ZrRhBi (No. 216); DFT-HSE06; theoretical band gap: 1.36 eV
rutile magnesium difluoride, at 3 GPa; DFT-PBEsol; atomic volume: 10.6 A^3/atom [lab value: MgF2 (P42/mnm) at ambient pressure: volume = 10.88 Å³/atom (diffraction)]
Th2SiTe2 (P-3m1); r²SCAN+rVV10; crystallographic density Dx: 7.11 g/cm3; cohesive energy per atom: 5.57 eV atom⁻¹
La2Ni2I (No. 194); DFT-PBEsol; formation enthalpy: -0.72 eV atom⁻¹
Al3BAs4 (P-43m); PET-OMAD-S (machine-learned potential); bulk modulus B0: 78 GPa
hexagonal 4H-SiC with Zn at a doping level of 10^16.1 cm⁻³ (growth conditions: 1600 °C, anion share 1); VASP (PBEsol); acceptor energy level: 0.367 eV; supersaturation (μ − μ_sat): 0.360 eV
ordered HgTe0.5S0.5 (No. 115); Stillinger-Weber (force field); E_mix (ref. HgTe and HgS, both F-43m): 22.96 meV/atom
ScWTcOs (No. 216); DFT-r2SCAN; E_hull (compound itself excluded from the hull): -38 meV/atom; density of states at the Fermi level: 0.18 per eV per atom
germanium carbide (GeC) (No. 166), +2% uniaxial strain along [1-100]; HSEsol; theoretical band gap: 1.07 eV
SrGaSiH (P3m1), on the lattice of BaGaSiH; GW (G0W0 from LDA); theoretical band gap: 0.92 eV
Sb2Te2S (No. 166); rev-vdW-DF2; atomic volume: 29.8 A^3/atom
NaAg2AlF6 (R-3); DFT-r2SCAN; crystallographic density Dx: 5.10 g/cm3; E_hull (compound itself excluded from the hull): -8 meV/atom; cohesive energy per atom: 4.22 eV atom⁻¹
BiAl(BO3)2 (No. 5); r²SCAN+D3; atomic volume: 12.6 A^3/atom
LiUO3 (No. 63); DFT-r2SCAN; crystallographic density Dx: 8.24 g/cm3; E_hull (compound itself excluded from the hull): 108 meV/atom; cohesive energy per atom: 6.19 eV atom⁻¹
ordered Sn0.5Ge0.5O2 (No. 119), -3% biaxial strain in the (100) plane; DFT-PBE; theoretical band gap: 1.54 eV
ZnBe2I4Br2 (I-42d); G0W0 with spin-orbit coupling; theoretical band gap: 5.46 eV